Computed values

Formula  Symmetry  Case  Functional  Remark  Result  lab value
Zr4CNS2  #164  -  r²SCAN  -  plasma frequency 4.17 eV; root-mean-square Fermi velocity 5.27 ×10⁵ m/s; ρ_0λ product 16.1 ×10⁻¹⁶ Ω m²; min. plasma freq. 2.89 eV; largest principal plasma frequency 4.68 eV; resistivity–mean free path product along the best axis 13.0 ×10⁻¹⁶ Ω m²  -
CsRbS  R-3m  -  GGA-PBEsol  -  Hill-averaged shear modulus G_H 7.14 GPa; aggregate Young's modulus Y (VRH) 18.72 GPa; elastic stiffness c11 25.22 GPa; elastic stiffness c12 11.44 GPa; elastic stiffness c13 12.69 GPa  -
ZrTe5 (zirconium telluride)  #63  -  r²SCAN+rVV10  -  zirconium phonon band centre 174 1/cm; tellurium phonon band centre 99 1/cm  -
intermetallic CaPt3In6  #11  -  r²SCAN  -  ρλ along the worst axis 28.7 ×10⁻¹⁶ Ω m²  -
intermetallic Fe2Pd3Pt  #63  -  r²SCAN  -  magnetization M 1.30 μB/atom  -
SrCuS2O8  #2  -  r²SCAN  -  maximum phonon frequency 1228 1/cm; highest Γ-point LO phonon wavenumber 1226 1/cm; DOS-weighted average phonon frequency ω_av 478 1/cm; Debye temperature θ_D from the average phonon frequency 917 K; maximum phonon gap 316 1/cm; E_ZPE 88.9 meV per atom  -
Ta2AlC (tantalum aluminum carbide)  #63  -  GGA-PBEsol  -  electronic density of states near the Fermi level (within about 0.4 eV) 0.335 states/eV per atom  -
Mg2Ti3VS8 (magnesium titanium vanadium sulfide)  #8  -  r²SCAN  -  plasma frequency 0.95 eV; root-mean-square Fermi velocity 1.93 ×10⁵ m/s; ρ_0λ product 110 ×10⁻¹⁶ Ω m²; min. plasma freq. 0.46 eV; largest principal plasma frequency 1.19 eV; resistivity–mean free path product along the best axis 73.1 ×10⁻¹⁶ Ω m²  -
P2WO8  #164  2D form, number of layers: 1  HSEsol  -  surface ionization potential (IP) 10.99 eV  -
intermetallic MnAgZn  #129  -  r²SCAN  -  CIE L* 78; a* coordinate in CIELAB color space 10; b* coordinate in CIELAB colour space -2; metric chroma C*_ab 10  -
BiCuO3  P21/c  -  r²SCAN  -  rigidity modulus 32.6 GPa; Young's modulus of elasticity 79.5 GPa; Poisson's ratio σ 0.22; crystallographic density D_x 7.82 g/cm³; bulk modulus −V(∂P/∂V) 45.7 GPa; universal anisotropic index 0.75  -
CuNiF5  P-1  -  PBEsol+U  -  high-frequency dielectric constant 6.25; ionic dielectric constant 2.41; n 2.50; birefringence 1.091; reflectance in the transparent region below the gap 0.184; electronic polarizability α_e 13.4 Å³ per formula unit  -
orthorhombic perovskite FeTbO3  -  -  PBE0  -  a-axis lattice constant 5.594 Å; lattice parameter b 7.622 Å; lattice constant c 5.292 Å  a = 5.598, b = 7.642, c = 5.329 Å (powder XRD, on the paper's own axes)
TaMgLaCaO6  #7  (1 1 0) slab  r²SCAN  -  specific surface energy 1.45 J/m²  -
Bi2MoO6 (bismuth molybdenum oxide)  #136  -  r²SCAN  has imaginary modes; without LO-TO splitting  top zone-centre optical mode 761 1/cm  Bi2MoO6 (gamma, Pca21): highest zone-centre phonon 853 cm⁻¹ (powder, Raman)
Sm2ReO5 (samarium rhenium oxide)  #85  -  r²SCAN  -  K/μ 2.16; longitudinal wave speed c_L 5.20 km/s; S-wave velocity V_S 2.78 km/s; mean sound speed 3.11 km/s; Debye temp. 390 K; minimum lattice contribution to the thermal conductivity 1.1 W/m-K  -
intermetallic Co3Ni  #225  -  r²SCAN  -  maximum atomic magnetic moment μ_max 2.10 μ_B; saturation magnetic polarisation J_s 1.71 T; magnitude of the spin polarization at the Fermi level 66 %; energy advantage of parallel spin alignment over the best alternative arrangement 161 meV per magnetic atom  -
aubertite (CuAl(SO4)2Cl·14H2O)  -  -  r²SCAN+rVV10  -  elastic stiffness constant C24 -1.8 GPa; elastic stiffness constant C25 1.9 GPa; elastic stiffness constant C26 -4.4 GPa; elastic stiffness constant C34 -2.7 GPa; elastic stiffness constant C35 1.6 GPa; elastic stiffness constant C36 -1.2 GPa  -
LiRhF4 (lithium rhodium fluoride)  #65  -  rVV10  -  min. optical phonon freq. at Γ (imag. as negative) 51.60 1/cm  -
intermetallic Mg2Cu9In  #166  -  r²SCAN  -  electric field gradient V_zz at Mg 0.23 ×10²¹ V/m²; EFG asymmetry parameter η at the Mg site 0.00; magnitude of e²qQ/h at the Mg site 1.10 MHz; highest NQR transition frequency for Mg 0.330 MHz; electric field gradient V_zz at In 9.47 ×10²¹ V/m²; EFG asymmetry parameter η at the In site 0.00  -
KTaI6 (potassium tantalum iodide)  #216  -  r²SCAN+rVV10  -  number of electrons in occupied 3p states per K atom 6.0; occupied K 3p band centre relative to the VBM -13.79 eV; number of electrons in occupied 5d states per Ta atom 3.6; number of electrons in occupied 5p states per I atom 5.3; occupied I 5p band centre relative to the VBM -1.85 eV  -
intermetallic CaNiGa2  #63  -  r²SCAN  -  rigidity modulus 40 GPa; Young's modulus of elasticity 100 GPa  -
fluorite-type CoSi2  #225  vacancy-mediated palladium diffusion on the cobalt sublattice  r²SCAN  -  three-dimensional migration energy 2.61 eV; peak energy of the highest guest-atom jump 2.61 eV  -
Sn4Ca2Se3S3  #13  2:2 superlattice  HSE  -  crystallographic density D_x 4.748 g/cm³; average nearest-neighbor distance 2.896 Å; a-axis lattice constant 10.29 Å; lattice parameter b 8.348 Å; lattice constant c 7.233 Å; lattice angle β of the conventional cell 90.13 deg  -